We ran r2SCAN+D4 on tetragonal TiAg2Cs2S4 (space group #132) and found that its formation energy is -1.18 eV per atom.
We ran DFT-r2SCAN on ZnAl2SiN4 (space group Pc) and found that its formation energy is -1.29 eV per atom.
When orthorhombic MnCaOSe (space group #29) is calculated with DFT-r2SCAN, the nearest neighbours (Mn–O) is 1.97 Å, the nearest neighbours (Ca–O) is 2.29 Å and the nearest neighbours (Mn–Se) is 2.62 Å.
When monoclinic K3CaP2O8 (space group #12) is calculated with DFT-r2SCAN, the net magnetic moment is 0.07 μB per atom.
We ran HSEsol on CaCl2-type CaBr2 (space group Pnnm) and found that its volume is 32.2 Å³ per atom. In the lab, CaBr2 (Pnnm) shows a volume of 32.74 Å³/atom (diffraction).
We ran DFT-r2SCAN on DyRu2P2 (space group I4/mmm) and found that its mean Bader charge (Dy) is 1.66 e, its mean Bader charge (Ru) is -0.32 e and its mean Bader charge (P) is -0.51 e.
We ran DFT-r2SCAN on Y15CrAu16 (space group Fm-3m) and found that its density is 10.36 g/cm³, its energy above competing phases is 64 meV/atom, its cohesive energy is 4.61 eV/atom and its states at Fermi level is 0.59 per eV per atom.
We ran DFT-r2SCAN on tetragonal PdNiMg2 (space group #123) and found that its interband ε2 (0.5 eV) is 48, its interband ε2 (0.75 eV) is 34, its interband ε2 (1 eV) is 24, its interband ε2 (1.25 eV) is 22, its interband ε2 (1.5 eV) is 17 and its interband ε2 (2 eV) is 15.
We ran DFT-r2SCAN on monoclinic hafnium disulfide (space group #11) and found that its bulk modulus is 86 GPa. Experiment gives HfS2 (P-3m1) a bulk modulus of 31.9 GPa.
We ran DFT-r2SCAN on a (102) slab of Aurivillius-phase barium bismuth niobate (NbO3-terminated, with Bi beneath) and found that its outer atoms move out from slab middle (Nb) is 0.11 Å.
When Ni_Ga in orthorhombic AlGa2N3 (space group #44) is calculated with DFT-HSE06, the transition level above valence band (+1/0) is 0.01 eV, the transition level below conduction band (+1/0) is 3.76 eV, the transition level above valence band (0/-1) is 1.88 eV and the transition level below conduction band (0/-1) is 1.88 eV.
We ran r2SCAN+rVV10 on tetragonal TaTlO3 (space group #99) and found that its volume is 13.3 Å³ per atom.
We ran r2SCAN+SOC on RbZn4P3 (space group P4/mmm) (remark: The undoped crystal's own electrons and holes change the coefficient by 10 μV/K or more up to 10¹⁹ per cm³ at 600 K and up to 10²⁰ at 900 K, and the second set's often at heavier doping and lower temperature too. Those values, of which some even have their sign reversed, hang on the gap, and on giving electrons and holes the same relaxation time. r2SCAN usually makes a gap too narrow. HSE06 gives these bands a gap of 0.96 eV) and found that its undoped conductivity over relaxation time (a, 300 K) is 0.00081 ×10¹⁸ per Ω m s, its undoped conductivity over relaxation time (a, 600 K) is 0.19 ×10¹⁸ per Ω m s, its undoped conductivity over relaxation time (a, 900 K) is 1.4 ×10¹⁸ per Ω m s, its undoped conductivity over relaxation time (c, 300 K) is 1.1e-05 ×10¹⁸ per Ω m s, its undoped conductivity over relaxation time (c, 600 K) is 0.0033 ×10¹⁸ per Ω m s and its undoped conductivity over relaxation time (c, 900 K) is 0.032 ×10¹⁸ per Ω m s.
We ran DFT-HSE06 on trigonal Tl3Pd2 (space group #164) (ε_biax = -2.4% in the (10-10) plane) (remark: without LO-TO splitting) and found that its highest zone-center phonon frequency is 170 cm⁻¹.
We ran DFT-r2SCAN on AgMg3(CO3)4 (space group C2) (at 300 K) and found that its frequency below which heat is carried (50%) is 66 cm-1 and its frequency below which heat is carried (90%) is 225 cm-1.
We ran DFT-HSE06 on rhombohedral Cu5AgNi (space group #160) (ε_biax = -1% in the (0001) plane) and found that its volume is 12.5 Å³ per atom.